r2SCAN meta-GGA run on AgInSe2 (P4/nmm), neutral indium antisite on the silver site (In_Ag), pure-element reservoirs, 32-atom supercell (remark: doubtful: it includes the strain energy of another functional's geometry) finished: E_f = -1.13 eV
r2SCAN+rVV10 run on Sc2CBr2 (P-3m1) finished: electron effective mass m* = 0.62 m_e
r2SCAN+D4 run on AuBr (P42/ncm) finished: electron effective mass in the lightest direction = 0.61 m_e, heaviest principal electron mass = 0.71 m_e, electron DOS mass = 0.68 m_e, energy separation to the next conduction band at the CBM = 1.25 eV, minimum energy separation to the next conduction band for states near the CBM = 0.78 eV, minimum eigenvalue of the hole effective-mass tensor = 0.52 m_e
r2SCAN+D3 run on TaHS2 (Cm) finished: area-normalized exfoliation energy = 31.4 meV Å⁻²
r2SCAN meta-GGA run on Sr2NiRuO6 (I4/m) finished: ρ = 6.05 g/cm3, cohesive energy = 5.17 eV atom⁻¹, density of states at the Fermi energy = 0.561 per eV per atom
PBE0@PBE run on HInO2 (100) surface (Pmn21), 6.5 Å thin film finished: surface ionization potential (IP) = 8.41 eV
GGA-PBEsol run on B2 CuPd (Pm-3m), -1% biaxial strain in the (001) plane finished: wavenumber of the lowest-lying optical phonon at the Brillouin zone centre (negative if imaginary) = 222.0 1/cm
GGA-PBE run on Ti2NbHgC (P4/mmm) finished: magnetic moment = 0.00 μ_B/atom
PET-OMAD-S (machine-learned potential) run on marcasite-type RuP2 (Pnnm) finished: volume = 14.3 Å^3/atom; vs observed: volume 14.42 Å³/atom (diffraction)
GGA-PBEsol run on Ga3N2P (P3m1) (remark: doubtful) finished: basal-plane ρe-ph at room temperature = 23.59 micro-ohm cm, ρc (phonon-limited, 300 K) = 35.82 micro-ohm cm, electron-phonon coupling parameter = 0.158, electronic MFP λe (T = 300 K) = 42.82 nm
r2SCAN meta-GGA run on YNi2Ge (P63/mmc) finished: heat of formation = -0.60 eV atom⁻¹
r2SCAN meta-GGA run on Zr2PtIn8 (P4/mmm) finished: computed band-gap energy = 0.00 eV
GGA-PBEsol run on TlYS2 (R-3m) finished: volume = 25.0 Å^3/atom
HSE06 hybrid DFT run on Cs2LiAgCl6 (I4/mmm) finished: computed band-gap energy = 1.28 eV
r2SCAN+rVV10 run on FeAlO2(OH)2 (Fdd2) finished: heat of formation = -1.97 eV atom⁻¹
GGA-PBE run on hcp Zn (remark: doubtful) finished: mean density of states in a window of roughly ±0.2 eV centred on EF = 0.200 states/eV per atom